{"formula": "cubic Ni₂TiSn", "sg": "Fm-3m", "xc": "rev-vdW-DF2", "formation energy per atom [eV/atom]": -0.46, "expt.": "formation enthalpy = -187 kJ/mol (298 K, direct reaction calorimetry)"}
{"formula": "TiTaAl6", "sg": "P4/mmm", "xc": "DFT-r2SCAN", "formation energy per atom [eV/atom]": -0.40}
{"formula": "Na2MgHgF6", "sg": "R3", "case": "R3 order with 77% unlike pairs", "xc": "PET-MAD-S 1.6 (machine-learned potential)", "formation energy per atom [eV/atom]": -2.82}
{"formula": "tetragonal BaSrF₄", "sg": "P4/mmm", "xc": "DFT-r2SCAN", "formation energy per atom [eV/atom]": -4.20}
{"formula": "rhombohedral CrSiSe₃", "sg": "R-3", "xc": "r²SCAN+rVV10", "formation energy per atom [eV/atom]": -0.67}
{"formula": "triclinic GeTe₂Se₂S₆O₁₈F₆", "sg": "P-1", "xc": "HSE06+D3", "formation energy per atom [eV/atom]": -1.32}
{"formula": "triclinic KCdGeP₂", "sg": "P-1", "xc": "r²SCAN+rVV10", "formation energy per atom [eV/atom]": -0.35}
{"formula": "HfZr2N4", "sg": "Cmcm", "xc": "DFT-r2SCAN", "formation energy per atom [eV/atom]": -1.77}
{"formula": "monoclinic Cs₃Pu₂ZrSe₆", "sg": "C2/m", "xc": "r²SCAN+rVV10", "formation energy per atom [eV/atom]": -1.74}
{"formula": "orthorhombic K₂CoTe₂", "sg": "Ibam", "case": "in the ferromagnetic phase", "xc": "BLYP", "remark": "doubtful: it includes the strain energy of another functional's geometry", "formation energy per atom [eV/atom]": -0.62}
{"formula": "1T-HfTe2", "sg": "P-3m1", "xc": "r²SCAN+rVV10", "formation energy per atom [eV/atom]": -0.98}
{"formula": "tetragonal CaMg₂AsN", "sg": "P4/mmm", "xc": "DFT-r2SCAN", "formation energy per atom [eV/atom]": -1.00}
{"formula": "TaAu3", "sg": "P-6m2", "xc": "DFT-PBEsol", "formation energy per atom [eV/atom]": -0.03}
{"formula": "monoclinic Na₃Cr₃TaS₈", "sg": "C2/m", "xc": "DFT-r2SCAN", "formation energy per atom [eV/atom]": -1.22}
{"formula": "tetragonal Hf₂Fe", "sg": "I4/mcm", "xc": "DFT-r2SCAN", "formation energy per atom [eV/atom]": 0.00}
{"formula": "tetragonal Na₂MnGeS₄", "sg": "I-4", "xc": "DFT-r2SCAN", "formation energy per atom [eV/atom]": -1.02}